DFT results

Crystal & Space group & Case & Functional & Remark & Result & lab value \\
\hline
monoclinic Ca$_2$P$_2$S$_6$(100) & P2$_1$/c & S-terminated, with S and Ca beneath, from the bulk band edges & HSE06 hybrid DFT & - & surface ionisation energy 6.72 eV & - \\
3R-calcium digermanide & R$\bar{3}$m & - & r2SCAN meta-GGA & - & per-axis rms displacement of Ca atoms from equilibrium at 0 K 0.052 Å; per-axis rms displacement of Ge atoms from equilibrium at 0 K 0.042 Å & - \\
orthorhombic La$_2$BiTh$_2$O$_3$NTe & P222$_1$ & temperature: 300 & Boltzmann equation in PET-MAD, on a structure that the potential relaxed and DFT didn't & - & average lattice thermal conductivity at 300 K from the Boltzmann transport equation with a machine-learned potential 6.50 W/(m·K); BTE-calculated κ$_{latt}$ in the direction of easiest heat flow at 300 K (ML interatomic potential) 8.53 W/(m·K); lattice contribution to the thermal conductivity at 300 K, minimized over direction (Boltzmann equation, ML interatomic potential) 2.59 W/(m·K); max/min LTC anisotropy at 300 K (MLIP-BTE) 3.29; isotopically pure mean κ$_L$ at 300 K (MLIP, BTE) 6.54 W/(m·K); mean frequency-normalised phonon linewidth at 300 K from MLIP-based Boltzmann transport 1.20 % & - \\
monoclinic AlGaV$_2$O$_8$ & Cm & - & r2SCAN-L & doubtful & conduction-band effective mass 2.26 mₑ & - \\
scheelite scandium vanadate & - & - & r2SCAN meta-GGA & - & electron Fröhlich parameter α$_e$ 3.88; electron polaron stabilization energy 319 meV; α$_h$ 3.21; polaron binding energy for holes 260 meV & - \\
tetragonal K$_2$CdSnS$_4$ & I$\bar{4}$ & at 2 GPa & DFT (PBEsol) & - & lowest optical phonon frequency at Γ (imaginary shown as negative) 55.61 1/cm; ⟨ε$_∞$⟩ 4.953; long-wavelength refractive index n$_∞$ averaged over polarisation directions 2.226; refractive index difference n$_e$ − n$_o$ -0.130 & - \\
monoclinic Rb$_4$Ba$_2$SnP$_4$ & Cc & - & r2SCAN+rVV10 shifted to the HSE06 gap & - & refractive index at 589 nm normal to the bc plane 2.83; c-axis refractive index at 589 nm 2.88; refractive index n$_b$ at 589 nm 2.91 & - \\
La6InSb2Te3 & C2/m & 121Sb Mössbauer spectrum & r2SCAN+rVV10 & - & Sb Mössbauer shift δ (w.r.t. InSb) 1.17 mm/s; e²qQ for Sb -0.86 mm/s; EFG V$_{zz}$ (Sb) 1.96 ×10²¹ V/m²; EFG asymmetry parameter η at the Sb site 0.06 & - \\
monoclinic BaAs$_2$P & C2/m & conduction electrons & HSE06+SOC & - & maximum power factor per unit relaxation time (PF/τ) at 300 K 6.1 ×10¹⁰ W/(m K² s); maximum power factor per unit relaxation time (PF/τ) at 600 K 19 ×10¹⁰ W/(m K² s); maximum power factor per unit relaxation time (PF/τ) at 900 K 38 ×10¹⁰ W/(m K² s) & - \\
Nb$_2$Ni$_3$Si Laves phase & - & - & r2SCAN meta-GGA & - & CIE L* 80; color coordinate a* 2; color parameter b* 0.00; C* 2 & - \\
La$_3$Sn$_7$/Si (111) stack & - & - & r2SCAN meta-GGA & - & interfacial energy per unit area (γ$_{int}$) 0.22 J m⁻² & - \\
tetragonal HfNb$_2$H$_4$ & I4$_1$/a & - & DFT (PBEsol) & - & calculated density 9.31 g/cm^3; signed distance to the hull of all other phases (positive above) 52 meV per atom; Fermi-level density of states 0.43 per eV per atom & - \\
tetragonal BaMgAlGe$_2$ & I$\bar{4}$m2 & - & r2SCAN meta-GGA & - & bare plasma frequency ω$_{pl}$ 3.75 eV; square root of the mean-square Fermi velocity 5.87 ×10⁵ m/s; product of resistivity and mean free path 22.5 ×10⁻¹⁶ Ω m²; lowest plasma frequency ω$_p$ 2.94 eV; max. plasma freq. 4.99 eV; best-axis ρλ 13.6 ×10⁻¹⁶ Ω m² & - \\
tetragonal Hf$_2$Fe$_2$RhIrAl$_2$ & P$\bar{4}$m2 & - & r2SCAN meta-GGA & - & distance to the convex hull 79 meV per atom; cohesive energy per atom 5.92 eV atom⁻¹; calculated density 11.77 g/cm^3; formation energy E$_f$ calculated with spin–orbit coupling (SOC) -0.694 eV atom⁻¹ & - \\
PtTi3S8 & R-3m & - & r2SCAN+SOC & The undoped crystal's own electrons and holes change the coefficient by 10 μV/K or more up to 10¹⁹ per cm³ at 600 K and up to 10²⁰ at 900 K, and the second set's often at heavier doping and lower temperature too. Those values hang on the gap, and on giving electrons and holes the same relaxation time. r2SCAN usually makes a gap too narrow. HSE06 gives these bands a gap of 0.74 eV & intrinsic conductivity per unit relaxation time (σ/τ) at T = 300 K 0.011 ×10¹⁸ per Ω m s; intrinsic conductivity per unit relaxation time (σ/τ) at T = 600 K 0.47 ×10¹⁸ per Ω m s; intrinsic conductivity per unit relaxation time (σ/τ) at T = 900 K 2.4 ×10¹⁸ per Ω m s & - \\
tetragonal Nd$_2$ScSi$_2$ & P4/mbm & - & r2SCAN meta-GGA & - & bulk modulus 79 GPa & - \\
orthorhombic V$_6$RuRh & Cmmm & - & r2SCAN meta-GGA & - & CIE L* 82; color coordinate a* 4; color parameter b* 3; C* 5 & - \\
trigonal TlCdAsCl$_6$ & P312 & - & r2SCAN+rVV10 & - & EFG V$_{zz}$ (Tl) -3.62 ×10²¹ V/m²; EFG asymmetry parameter η at the Tl site 0.00; EFG V$_{zz}$ (Cd) 0.97 ×10²¹ V/m²; EFG asymmetry parameter η at the Cd site 0.00; EFG V$_{zz}$ (As) 0.26 ×10²¹ V/m²; EFG asymmetry parameter η at the As site 0.00 & - \\
Hf3Ir3GaGe2 & P-62m & - & r2SCAN meta-GGA & - & electronic DOS at the Fermi energy 0.32 per eV per atom & - \\
cubic RhAsPo(100) & P2$_1$3 & - & r2SCAN meta-GGA & - & molecular N$_2$ adsorption energy (DFT, r2SCAN) -0.38 eV & - \\
PdCrO2 & R-3m & - & BEEF-vdW & - & spin moment at the Cr site 2.33 Bohr magnetons & ordered moment 2.2 μB (delafossite, single crystal, for Cr, 2 K, single-crystal neutron diffraction) \\
trigonal Hf$_2$CoCu$_3$Al$_2$ & P3m1 & nickel on the copper site (Ni$_{Cu}$) (next to 3 Al, 3 Co, 1 Cu and 4 Hf), 1 in 12 & r2SCAN meta-GGA & - & N(E) within ~0.4 eV of E$_F$ 0.476 states/eV per atom & - \\
tetragonal SrLa$_4$ON$_4$ & I4/m & conduction electrons & HSE06+SOC & - & thermopower at 900 K for a doping level of 1e+18 cm⁻³ -641 μV/K; thermopower at 900 K for a doping level of 1e+19 cm⁻³ -447 μV/K; thermopower at 900 K for a doping level of 1e+20 cm⁻³ -254 μV/K; thermopower at 900 K for a doping level of 1e+21 cm⁻³ -87 μV/K & - \\
hexagonal La$_3$CuSnS$_7$ & P6$_3$ & - & r2SCAN meta-GGA & - & bulk modulus 58 GPa & - \\
monoclinic Cs$_3$Pr$_2$YSe$_6$ & C2/m & - & r2SCAN+rVV10 & - & E(VB) − E(VB−1) 0.00 eV & - \\
cubic IrNi$_7$ & Fm$\bar{3}$m & - & MACE-MPA-0 (machine-learned potential) & - & bulk modulus 232 GPa & - \\
monoclinic Ba$_4$PdAu$_2$ & C2/m & - & r2SCAN meta-GGA & - & volume-specific absorption cross-section σ$_{abs}$/V of a small sphere in H₂O (400–700 nm) 38 μm²/μm³; volume-specific absorption cross-section σ$_{abs}$/V of a small sphere in H₂O (700–1350 nm) 9.1 μm²/μm³ & - \\
Ru(0001) on CoSi2(111) (fluorite structure) & - & - & r2SCAN+rVV10 & this method failed its lab check & W$_{sep}$ 4.59 J m⁻²; work of adhesion (lesser of the work of separation and twice the metal surface energy) 4.59 J m⁻²; wetting angle 65 deg & - \\
monoclinic LaP$_7$ & P2$_1$/c & conduction electrons & r2SCAN+SOC & The undoped crystal's own electrons and holes change the coefficient by 10 μV/K or more up to 10¹⁸ per cm³ at 900 K, and the second set's often at heavier doping and lower temperature too. Those values hang on the gap, and on giving electrons and holes the same relaxation time. r2SCAN usually makes a gap too narrow. HSE06 gives these bands a gap of 1.43 eV & thermopower at 600 K for a doping level of 1e+18 cm⁻³ -634 μV/K; thermopower at 600 K for a doping level of 1e+19 cm⁻³ -436 μV/K; thermopower at 600 K for a doping level of 1e+20 cm⁻³ -242 μV/K; thermopower at 600 K for a doping level of 1e+21 cm⁻³ -80 μV/K & - \\
P41212 SiO2(001) on F-43m LiZnN(110), fit 3 & - & - & r2SCAN+rVV10 with HSE06 band edges & - & valence band offset ΔE$_v$ (positive if lower in the substrate) -3.21 eV; conduction band offset ΔE$_c$ (positive if lower in the substrate) 2.45 eV & - \\
ScZnAlSn & Pmmm & - & r2SCAN meta-GGA & - & CIE L* 84; color coordinate a* -2; color parameter b* 0.00; C* 2 & - \\
Hf2Ni2Sn & Cmmm & - & r2SCAN meta-GGA & - & N(E) within ~0.2 eV of E$_F$ 0.521 states/eV per atom & - \\